Calculated properties

WSeS in No. 187 by r2SCAN+SOC (remark: The undoped crystal's own electrons and holes change the coefficient by 10 μV/K or more up to 10¹⁸ per cm³ at 600 K and up to 10¹⁹ at 900 K, and the second set's often at heavier doping and lower temperature too. Those values hang on the gap, and on giving electrons and holes the same relaxation time. r2SCAN usually makes a gap too narrow. HSE06 gives these bands a gap of 0.98 eV) → thermopower S (undoped, T = 600 K) -149 μV K⁻¹, thermopower S (undoped, T = 900 K) -121 μV K⁻¹
ordered CdS₀.₆₂₅Se₀.₁₂₅Te₀.₂₅ in No. 25, Mn on the Cd site (Mn_Cd) (site 1 of 6), substituted fraction x = 1/16 by vdW-DF2 → net spin magnetisation per cell 4.996 Bohr magnetons, largest atomic spin magnetic moment 4.151 Bohr magnetons
LaYAs₂ in No. 166 by r2SCAN+rVV10 → lanthanum electric field gradient (Vzz) 0.07 ×10²¹ V/m², EFG asymmetry parameter η at the La site 0.00, La quadrupolar coupling magnitude 0.374 MHz, highest nuclear quadrupole resonance frequency of lanthanum 0.080 MHz, yttrium electric field gradient (Vzz) -0.09 ×10²¹ V/m², EFG asymmetry parameter η at the Y site 0.00
ordered Hg₀.₅Zn₀.₅Se₀.₇₅Te₀.₂₅ in No. 5 by r2SCAN meta-GGA → mh* (harmonic average over directions) 0.108 m₀, G_Hill 20.15 GPa, E_Hill 53.70 GPa, ν_VRH 0.333, longitudinal wave velocity of the polycrystalline aggregate 3.430 km/s
TlMg(SO₄)₂ in No. 148 by r2SCAN meta-GGA → DOS effective mass md* of the conduction band 4.1 m₀, effective density of states in the conduction band at 300 K 2.1e+20 cm⁻³, effective hole mass 5.7 m₀, m*_DOS,h 8.6 m₀, valence-band effective DOS at 300 K 6.4e+20 cm⁻³, energy separation to the next valence band of the same spin 0.30 eV
zinc-blende BeS in No. 216, S self-interstitial (Sᵢ) by r2SCAN with HSE06 band edges → E(2+/+) - E_VBM 0.38 eV, E_CBM - E(2+/+) 3.71 eV, E(+/0) - E_VBM 0.88 eV, E_CBM - E(+/0) 3.21 eV
tetragonal tantalum tetratelluride (100) grown on orthorhombic calcium scandate (001) by r2SCAN+rVV10 → smallest cross-interface atomic separation 2.14 Å, interface dipole barrier 0.64 eV
CaMgSi in Pnma, holes by HSE06+SOC → thermoelectric power (TEP) at 900 K with doping of 1e+18 per cubic centimetre -19 μV K⁻¹, thermoelectric power (TEP) at 900 K with doping of 1e+19 per cubic centimetre 68 μV K⁻¹, thermoelectric power (TEP) at 900 K with doping of 1e+20 per cubic centimetre 194 μV K⁻¹, thermoelectric power (TEP) at 900 K with doping of 1e+21 per cubic centimetre 95 μV K⁻¹
Ni₅Ga₆ in No. 71 by r2SCAN meta-GGA → compression modulus 158 GPa
Au6ZnSb in C2/m by r2SCAN meta-GGA → reflectance at a wavelength of 450 nm 62 %, reflectance at a wavelength of 550 nm 66 %, reflectance at a wavelength of 633 nm 70 %, reflectance at a wavelength of 650 nm 71 %
beta-MoO₃ in No. 14 by r2SCAN+U → modulus of elasticity in shear 37 GPa, Young modulus 84 GPa
Tm2HgSe4 in Fd-3m by r2SCAN+rVV10 → NN Hg–Se separation 2.66 Å, NN Tm–Se separation 2.80 Å
L12 TiAl₃ by PET-OMAD-S (machine-learned potential) → G_Hill 58.82 GPa, E_Hill 147.0 GPa, second-order elastic constant C11 163.2 GPa, second-order elastic constant C12 65.02 GPa, second-order elastic constant C44 66.39 GPa, ν_VRH 0.249; vs experimental value: TiAl3 (DO_22, I4/mmm): Young's modulus = 216 GPa (298 K); TiAl3 (tI8, I4/mmm): shear modulus = 93 GPa (polycrystal, average of single-crystal constants); TiAl3 (I4/mmm): Poisson's ratio = 0.16 (single crystal)
RbAgUTe₃ in No. 63 by r2SCAN+rVV10 → DOS effective mass md* of the conduction band 3.5 m₀, effective density of states in the conduction band at 300 K 1.6e+20 cm⁻³, energy offset of the next same-spin conduction band 0.13 eV, effective hole mass 3.8 m₀, m*_DOS,h 6.7 m₀, valence-band effective DOS at 300 K 4.4e+20 cm⁻³
Ba₆As₂PTe in No. 14 by r2SCAN+rVV10 → NN Ba–P separation 3.07 Å, NN Ba–As separation 3.32 Å, NN Ba–Te separation 3.33 Å
Bi₃ScO₆ in No. 148, Bi self-interstitial (Biᵢ) by HSE06 hybrid DFT (remark: further charges may be stable) → E(3+/+) - E_VBM 1.70 eV, E_CBM - E(3+/+) 1.76 eV, E(+/-) - E_VBM 2.34 eV, E_CBM - E(+/-) 1.12 eV
Ba₂Mg₂As₂O in No. 12 by r2SCAN meta-GGA → electron polaron coupling constant α 1.44, electron polaron binding energy Ep 37 meV, polaron-renormalized electron effective mass 0.51 m₀, average energy of the polar longitudinal-optic modes 25 meV
K3Ba2PuO6 in C2/m by r2SCAN+U → energy above the convex hull 0.0 meV per atom, density 5.28 g cm⁻³
Sr₂CuAl₇ in No. 115 by r2SCAN+rVV10 → Wulff shape elongation 1.05, ECS flatness 1, area fraction of the dominant facet family in the Wulff shape 22 %, ⟨γ⟩_Wulff 1.10 J/m², E_form (5 nm NP) -0.068 eV/atom, equilibrium morphology sphericity 0.96
SrPdZn11 in C2/m by r2SCAN meta-GGA → hyperbolic spectral bandwidth Δ(ħω) 0.00 eV, mean imaginary part of the interband dielectric function from 800 to 2500 nm 55
YMnSiN in No. 129 by r2SCAN meta-GGA → yttrium electric field gradient (Vzz) -7.84 ×10²¹ V/m², EFG asymmetry parameter η at the Y site 0.03, manganese electric field gradient (Vzz) -2.31 ×10²¹ V/m², EFG asymmetry parameter η at the Mn site 0.44, Mn quadrupolar coupling magnitude 18.4 MHz, highest nuclear quadrupole resonance frequency of manganese 5.34 MHz
K₃La₂DyTe₆ in No. 12 by r2SCAN+rVV10 → electron effective mass in a direction tilted 2 degrees from the perpendicular to the ab plane 0.70 m₀, me* perpendicular to that axis 0.51 m₀
K₃NaMgCl₆ in No. 167 by r2SCAN+rVV10 → energy separation ΔE to the next valence band 0.00 eV
Ti₅Te₄ in No. 87 by r2SCAN+rVV10 → modulus of elasticity in shear 30 GPa, Young modulus 70 GPa